{"formula": "diiron nitride", "sg": "P-1, triclinic", "xc": "DFT (r2SCAN)", "maximum on-site magnetic moment [Bohr magnetons]": 2.90, "μ0M [T]": 1.19, "magnitude of the spin polarisation P at the Fermi energy [%]": 33, "energy change from FM to the most stable non-FM ordering [meV per magnetic atom]": -46, "measured": "Fe2N (Pbcn): ordered moment = 0.06 μB (for Fe, average moment per Fe); Fe2N (ζ, Pbcn): saturation moment per atom = 0.033 μB"}
{"formula": "Cr3IrO7F", "sg": "Amm2", "xc": "DFT (r2SCAN)", "maximum on-site magnetic moment [Bohr magnetons]": 2.08, "μ0M [T]": 0.58, "magnitude of the spin polarisation P at the Fermi energy [%]": 100, "energy change from FM to the most stable non-FM ordering [meV per magnetic atom]": 28}
{"formula": "Cr2MoC2", "sg": "Cmcm, orthorhombic", "xc": "DFT (r2SCAN)", "maximum on-site magnetic moment [Bohr magnetons]": 2.00, "μ0M [T]": 0.00, "magnitude of the spin polarisation P at the Fermi energy [%]": 0.0}
{"formula": "Mn5Na2K3O10", "sg": "Pmmn, orthorhombic", "xc": "r2SCAN+U+rVV10", "maximum on-site magnetic moment [Bohr magnetons]": 3.31, "μ0M [T]": 0.00, "energy change from FM to the most stable non-FM ordering [meV per magnetic atom]": -64}
{"formula": "TiFe2Co4Al", "sg": "P4/mmm", "xc": "DFT (r2SCAN)", "maximum on-site magnetic moment [Bohr magnetons]": 3.07, "μ0M [T]": 1.33, "magnitude of the spin polarisation P at the Fermi energy [%]": 58, "energy change from FM to the most stable non-FM ordering [meV per magnetic atom]": 296}
{"formula": "Ce3CuGa2Al3", "sg": "P-62m", "xc": "DFT-PBE", "maximum on-site magnetic moment [Bohr magnetons]": 0.50, "μ0M [T]": 0.00, "magnitude of the spin polarisation P at the Fermi energy [%]": 0.0, "energy change from FM to the most stable non-FM ordering [meV per magnetic atom]": -3}
{"formula": "TlAlCrF7", "sg": "Cmcm", "xc": "r2SCAN+rVV10", "maximum on-site magnetic moment [Bohr magnetons]": 2.34, "μ0M [T]": 0.00, "energy change from FM to the most stable non-FM ordering [meV per magnetic atom]": -26.6}
{"formula": "Ti3Mn4Li9O16", "sg": "P-1, triclinic", "xc": "DFT (r2SCAN)", "remark": "the magnetic order is undecided", "maximum on-site magnetic moment [Bohr magnetons]": 3.64, "μ0M [T]": 0.32, "magnitude of the spin polarisation P at the Fermi energy [%]": 29, "energy change from FM to the most stable non-FM ordering [meV per magnetic atom]": -31}
{"formula": "barium manganate(VI)", "sg": "I41/amd, tetragonal", "xc": "DFT-PBE", "maximum on-site magnetic moment [Bohr magnetons]": 0.70, "μ0M [T]": 0.11, "magnitude of the spin polarisation P at the Fermi energy [%]": 100, "energy change from FM to the most stable non-FM ordering [meV per magnetic atom]": 8.1}
{"formula": "ULaO4", "sg": "I41/a, tetragonal", "xc": "DFT-PBE", "maximum on-site magnetic moment [Bohr magnetons]": 0.92, "μ0M [T]": 0.14, "magnitude of the spin polarisation P at the Fermi energy [%]": 100, "energy change from FM to the most stable non-FM ordering [meV per magnetic atom]": 15}
{"formula": "Ti3Cr2Cu2Se8", "sg": "P-3m1, trigonal", "xc": "r2SCAN+rVV10", "maximum on-site magnetic moment [Bohr magnetons]": 3.44, "μ0M [T]": 0.40, "magnitude of the spin polarisation P at the Fermi energy [%]": 100, "energy change from FM to the most stable non-FM ordering [meV per magnetic atom]": 8}
{"formula": "EuAu4Ge2", "sg": "Cmmm", "xc": "DFT (r2SCAN)", "maximum on-site magnetic moment [Bohr magnetons]": 6.82, "μ0M [T]": 0.00, "magnitude of the spin polarisation P at the Fermi energy [%]": 0.0, "energy change from FM to the most stable non-FM ordering [meV per magnetic atom]": -3}
{"formula": "CsCl-type BiTh", "xc": "DFT (r2SCAN)", "maximum on-site magnetic moment [Bohr magnetons]": 0.40, "μ0M [T]": 0.15, "magnitude of the spin polarisation P at the Fermi energy [%]": 3}
{"formula": "Ba3BeMn2O6", "sg": "C2", "xc": "DFT (r2SCAN)", "maximum on-site magnetic moment [Bohr magnetons]": 3.63, "μ0M [T]": 0.00, "energy change from FM to the most stable non-FM ordering [meV per magnetic atom]": -81}
{"formula": "GaCoRh2", "sg": "Fm-3m, cubic", "xc": "DFT-PBE", "maximum on-site magnetic moment [Bohr magnetons]": 2.00, "μ0M [T]": 0.65, "magnitude of the spin polarisation P at the Fermi energy [%]": 86, "energy change from FM to the most stable non-FM ordering [meV per magnetic atom]": 41}
{"formula": "Mn4NaCsP4", "sg": "I4mm, tetragonal", "xc": "DFT (r2SCAN)", "maximum on-site magnetic moment [Bohr magnetons]": 3.55, "μ0M [T]": 0.00, "magnitude of the spin polarisation P at the Fermi energy [%]": 0.0, "energy change from FM to the most stable non-FM ordering [meV per magnetic atom]": -253}
{"formula": "MnCuKF6", "sg": "P2/m, monoclinic", "xc": "DFT (r2SCAN)", "remark": "the magnetic order is undecided", "maximum on-site magnetic moment [Bohr magnetons]": 3.26, "μ0M [T]": 0.37, "energy change from FM to the most stable non-FM ordering [meV per magnetic atom]": -104}
{"formula": "Co3GeO6", "sg": "R3, rhombohedral", "xc": "DFT (r2SCAN)", "maximum on-site magnetic moment [Bohr magnetons]": 2.73, "μ0M [T]": 0.00, "energy change from FM to the most stable non-FM ordering [meV per magnetic atom]": -8}
{"formula": "USeS", "sg": "P4/nmm, tetragonal", "xc": "DFT (r2SCAN)", "maximum on-site magnetic moment [Bohr magnetons]": 1.91, "μ0M [T]": 0.00, "energy change from FM to the most stable non-FM ordering [meV per magnetic atom]": -2.7, "measured": "USeS (Pnma): net moment = 0.363 μB/atom (at 2 K, by SQUID magnetometry, on a single crystal)"}
{"formula": "CoFe2O4", "sg": "Imma", "xc": "hybrid DFT (HSE06)", "maximum on-site magnetic moment [Bohr magnetons]": 4.00, "μ0M [T]": 0.48, "energy change from FM to the most stable non-FM ordering [meV per magnetic atom]": -198, "measured": "CoFe2O4 (spinel, Fd-3m): saturation magnetisation = 0.503 T (293 K)"}
{"formula": "IrTeO6", "sg": "R-3, rhombohedral", "xc": "DFT (r2SCAN)", "maximum on-site magnetic moment [Bohr magnetons]": 0.92, "μ0M [T]": 0.00, "magnitude of the spin polarisation P at the Fermi energy [%]": 0.0, "energy change from FM to the most stable non-FM ordering [meV per magnetic atom]": -74}
{"formula": "PdFe3Cu2O8", "sg": "R-3m, rhombohedral", "xc": "DFT (r2SCAN)", "remark": "the magnetic order is undecided", "maximum on-site magnetic moment [Bohr magnetons]": 3.85, "μ0M [T]": 0.47, "magnitude of the spin polarisation P at the Fermi energy [%]": 87, "energy change from FM to the most stable non-FM ordering [meV per magnetic atom]": -34}
{"formula": "InY3", "sg": "Pm-3m, cubic", "xc": "DFT-PBE", "maximum on-site magnetic moment [Bohr magnetons]": 0.17, "μ0M [T]": 0.08, "magnitude of the spin polarisation P at the Fermi energy [%]": 10, "energy change from FM to the most stable non-FM ordering [meV per magnetic atom]": 1}
{"formula": "NaCo2S2", "sg": "P-3m1", "xc": "DFT (r2SCAN)", "maximum on-site magnetic moment [Bohr magnetons]": 1.92, "μ0M [T]": 0.00, "magnitude of the spin polarisation P at the Fermi energy [%]": 0.0, "energy change from FM to the most stable non-FM ordering [meV per magnetic atom]": -15}